* Sc2AlN3 (space group P-3m1): PET-OMAD-S (machine-learned potential) elastic constant C44 137.5 GPa, polycrystalline Poisson's ratio ν (Hill average) 0.226, longitudinal acoustic velocity (polycrystalline average) 9.853 km s⁻¹, transverse acoustic velocity vT in polycrystalline form 5.859 km s⁻¹, Debye temperature from elastic constants 890.7 K
* RbMgI3 (rubidium magnesium triiodide) (space group Pnma): r2SCAN+rVV10 upper limit of the phonon spectrum 263 cm^-1, zone-center wavenumber νLO of the highest longitudinal mode 263 cm^-1, average phonon wavenumber 94 cm^-1, Debye temperature θD from the average phonon frequency 180 K, maximum phonon gap 31 cm^-1, phonon zero-point energy EZP 17.4 meV atom⁻¹
* Ba4SiGeS4Se4 (space group Pm), +1.5% uniaxial strain along [010], other dimensions held: r2SCAN meta-GGA E(ε) − E(0) 1.206 meV atom⁻¹, uniaxial stress (tension positive) 0.852 GPa
* GaAl3P4 (space group P-43m), neutral V_{Al}, in the aluminum-rich limit: r2SCAN meta-GGA formation energy without structural relaxation 5.46 eV, change in net magnetisation 3 Bohr magnetons
* Rb2C2O4 (dirubidium oxalate) (space group Pbam): r2SCAN + SOC SOC-corrected r2SCAN band gap 3.41 eV
* Mg3WO6 (space group R-3), (21-34) slab, terminated by MgO over MgO2 and MgW2O5: r2SCAN meta-GGA theoretical Eg(surface) 1.91 eV
* orthorhombic PtSi (space group Pnma): r2SCAN meta-GGA a 5.618 Å, lattice constant b 3.612 Å, c lattice constant 5.943 Å, ρ 12.29 g/cm³, mean distance to the closest neighbouring atom 2.416 Å; vs expt.: a = 5.577 Å (diffraction, on the paper's own axes), density = 12.394 g/cm³ (MnP type, X-ray density)
* La8SiBi3Te4 (space group R-3m): r2SCAN+rVV10 plasma frequency 3.39 eV, root mean square (RMS) electron velocity on the Fermi surface 6.11 ×10⁵ m/s, ρ0λ product 26.6 ×10⁻¹⁶ Ω m², ωp,min 3.38 eV, plasma frequency along the direction where it is highest 3.41 eV, resistivity–mean free path product along the best axis 26.6 ×10⁻¹⁶ Ω m²
* BeZnTe2 (space group Pm), Pm atomic arrangement with 58% mixed pairs: AM05 electron band mass 0.39 m0
* C12H9ClN4OS (space group P-1): HSE06 hybrid DFT theoretical energy gap 3.10 eV
* monolayer MoxW1−xTe2 (x = 0.5) stacked on monolayer MoTe2: HSE06 with r2SCAN's spin-orbit shift theoretical bandgap of MoTe2 1.37 eV, theoretical bandgap of Mo0.5W0.5Te2 1.29 eV
* Na6Mn2V4O15 (space group P2/c): r2SCAN+U formation energy from the elements -2.32 eV per atom
* HfZr2C3 (space group P3m1), -0.8% biaxial strain in the (0001) plane: r2SCAN meta-GGA (remark: without LO-TO splitting) top zone-centre optical mode 682 cm^-1
* PbTi2O6 (space group C2/m), T/K = 300: r2SCAN meta-GGA phonon thermal conductivity (κph) 5.7 W m⁻¹ K⁻¹, monoisotopic lattice thermal conductivity 5.7 W m⁻¹ K⁻¹, polycrystalline lattice thermal conductivity (100 nm grain size) 4.1 W m⁻¹ K⁻¹, thermal diffusivity due to phonons 2.2 mm²/s, isochoric volumetric heat capacity 2.62 MJ/(m³ K), specific-heat-weighted anharmonic phonon linewidth in percent of frequency 3.1
* BaSr3Ti4O12 (space group I4mm): derived from the study of a defect (r2SCAN, against HSE06's band edges), and from the study of self-trapping (r2SCAN, with the carrier's self-interaction removed) reaction energy for replacement of a hole by a proton -1.02 eV
* TiP2O7 (space group Pa-3), electrons: r2SCAN + SOC maximum power factor per unit relaxation time (PF/τ) at 300 K 12 ×10¹⁰ W/(m K² s), maximum power factor per unit relaxation time (PF/τ) at 600 K 17 ×10¹⁰ W/(m K² s), maximum power factor per unit relaxation time (PF/τ) at 900 K 17 ×10¹⁰ W/(m K² s)